| Formula | Symmetry | Case | Theory | Remark | Result | observed |
|---|---|---|---|---|---|---|
| monoclinic As2Se3 | P21/c, #14 | As interstitial (As_i) | DD-RSH-CAM | further charges may be stable | zero-phonon transition energy for electron capture by the q = +2 defect 1.70 eV; structural relaxation energy after a defect of charge +2 captures an electron 0.60 eV; peak emission energy Eem for electron capture at charge +2 (if radiative) 1.10 eV; 300 K emission peak width (FWHM) for capture of a CBM electron by the +2 charge state 0.42 eV | - |
| alpha-Si3N4 | - | vacancy on the Si sublattice (V_Si), Wyckoff 6c, x = 0.08, y = 0.51, z = 0 | HSE | further charges may be stable | zero-phonon line (ZPL) for hole capture at q = -3 3.83 eV; lattice reorganization energy λ (h⁺ capture, initial q = -3) 2.59 eV; average phonon energy for hole capture in charge state -3 31 meV; lower bound to the Huang-Rhys S factor for hole capture at a centre in charge state -3 83.4; classical barrier height Eb for nonradiative h⁺ capture at q = -3 0.15 eV; vertical emission energy for radiative hole capture by the -3 state 1.24 eV | - |
| SnGeSi6 | P-42m | - | r²SCAN | - | volume per atom 22.0 Å3/atom | - |
| CaSnO3 | Imma, #74 | - | r²SCAN | - | electron m* (∥ a) 0.34 m0; electron effective mass along b 0.38 m0; me* along c 0.46 m0 | - |
| LaLuO3(001)/CaTa4O11(10-12) interface | - | - | r2SCAN+rVV10 | - | ideal work of separation 2.04 J/m^2; shortest nearest-neighbor distance across the interface 1.97 angstrom; interface dipole potential -1.69 eV | - |
| AuCrS2 | R3m | - | r²SCAN | - | energy above the convex hull 176 meV per atom; cohesive energy (E_coh) 3.78 eV atom⁻¹; mass density 7.18 g/cm³; formation enthalpy with spin-orbit coupling -0.566 eV atom⁻¹ | - |
| Cu3ScGa2O6 | P63/mcm, #193 | - | r2SCAN+U | - | mass density 5.65 g/cm³; ΔE vs. competing phases 28 meV per atom | - |
| ordered Mg0.5Zn0.5Se | Pmn21, #31 | vacancy on the Se sublattice (V_Se), 2a position with (x, y, z) = (0, 0.43, 0.13) | r2SCAN+rVV10 with HSE06 band edges | further charges may be stable | charge-state transition level (2+/0) referenced to the VBM 1.51 eV; charge-state transition level (2+/0) under the CBM 1.50 eV; charge-state transition level (0/2-) referenced to the VBM 2.83 eV; charge-state transition level (0/2-) under the CBM 0.18 eV | - |
| Mn2O3 | R-3, #148 | biaxially strained by -3% in the (0001) plane | PBEsol+SOC | - | max. atomic spin moment ms 4.573 μB; maximum absolute site-resolved orbital moment m_orb 0.012 μB | unstrained Mn2O3 (Pbca): ordered moment 3.3 μB (for Mn, 2 K, neutron powder diffraction) |
| Ni3In | P63/mmc | - | HSE | doubtful: the average over energy may be far from the value at the Fermi level itself, and can even change the other way | spin polarization near EF -34.77 % | - |
| Lu2ZrO5 | C2/m, #12 | - | r²SCAN | - | calculated Eg 3.84 eV | - |
| Sr3Cu3(PO4)4 | C2/c, #15 | - | r2SCAN+U | - | volume per atom 13.2 Å3/atom | - |
| NiIrGe2 | P21/c | - | r²SCAN | - | shortest Ge–neighbor distance in the first coordination shell 2.363 angstrom; d_max from Ge to its first coordination shell 2.961 angstrom | - |
| CH3NdO7S | P41, #76 | - | r2SCAN+rVV10 | - | H–O nearest-neighbor distance 0.97 angstrom; H–C nearest-neighbor distance 1.10 angstrom; C–O nearest-neighbor distance 1.26 angstrom; S–O nearest-neighbor distance 1.46 angstrom; Nd–O nearest-neighbor distance 2.36 angstrom | - |
| TiMoSSe3 | P-6m2, #187 | substitutional Sb impurity at the Ti site (Sb_Ti), 1-in-6 replacement | r2SCAN+D3(BJ) | - | electronic DOS in a window of about ±0.4 eV centered on the Fermi energy 0.268 states/eV per atom | - |
| InAlBP3 | Pmn21 | - | GGA-PBEsol | - | effective mass of electrons 0.36 m0 | - |